crystal & symmetry & experimental value & functional & remark & result \\
\hline
Ce$_6$WO$_{12}$ & #148 & - & r²SCAN+U & One compound that might be among its lowest competing phases, Ce16O27 (from the Materials Project, space group P1, with 86 atoms in its primitive cell), went uncalculated, so the energy above the hull may be too low & E_above_hull 8 meV atom⁻¹ \\
Na$_3$In(PO$_4$)$_2$ & #14 & - & r2SCAN & - & E_above_hull 0.0 meV atom⁻¹; cohesive energy per atom 4.88 eV/atom; crystallographic density D$_x$ 3.74 g/cc \\
Li$_2$CuPdCl$_6$ & #1 & - & r2SCAN & - & E_above_hull 51 meV atom⁻¹; cohesive energy per atom 3.10 eV/atom; crystallographic density D$_x$ 3.18 g/cc \\
NaHF$_2$ & #140 & NaHF2 (R-3m): density = 2.14 g/cm³ & r2SCAN & - & E_above_hull 18 meV atom⁻¹; cohesive energy per atom 3.66 eV/atom; crystallographic density D$_x$ 2.70 g/cc \\
MgZnGeO$_4$ & #91 & - & r2SCAN & - & E_above_hull 33 meV atom⁻¹; cohesive energy per atom 4.77 eV/atom; crystallographic density D$_x$ 5.28 g/cc \\
Sr$_3$As$_2$ & #62 & - & r²SCAN+rVV10 & - & E_above_hull 0.0 meV atom⁻¹; cohesive energy per atom 3.75 eV/atom; crystallographic density D$_x$ 4.32 g/cc \\
Ca$_3$PbH$_2$ & #63 & - & r2SCAN & - & E_above_hull 0.0 meV atom⁻¹; cohesive energy per atom 3.02 eV/atom; crystallographic density D$_x$ 4.10 g/cc; formation energy with SOC -0.732 eV/atom \\
Na$_3$Nd$_2$SmTe$_6$ & #12 & - & r²SCAN+rVV10 & 4f levels left out & E_above_hull 0.0 meV atom⁻¹; crystallographic density D$_x$ 5.41 g/cc; formation energy with SOC -1.565 eV/atom \\
Cs$_3$Pm$_2$YS$_6$ & #12 & - & r²SCAN+rVV10 & 4f levels left out & E_above_hull 5 meV atom⁻¹; crystallographic density D$_x$ 4.50 g/cc \\
Sr$_3$SnBr$_4$F$_4$ & #99 & - & r2SCAN & - & E_above_hull 28 meV atom⁻¹; cohesive energy per atom 4.39 eV/atom; crystallographic density D$_x$ 4.90 g/cc; formation energy with SOC -2.930 eV/atom \\
Li2MnSnBr6 & R3 & - & r²SCAN+U+rVV10 & - & E_above_hull 40 meV atom⁻¹; crystallographic density D$_x$ 4.21 g/cc; formation energy with SOC -1.275 eV/atom \\
AgBiW$_2$O$_8$ & #82 & - & r2SCAN & - & E_above_hull 11 meV atom⁻¹; cohesive energy per atom 5.52 eV/atom; crystallographic density D$_x$ 8.34 g/cc; formation energy with SOC -1.816 eV/atom \\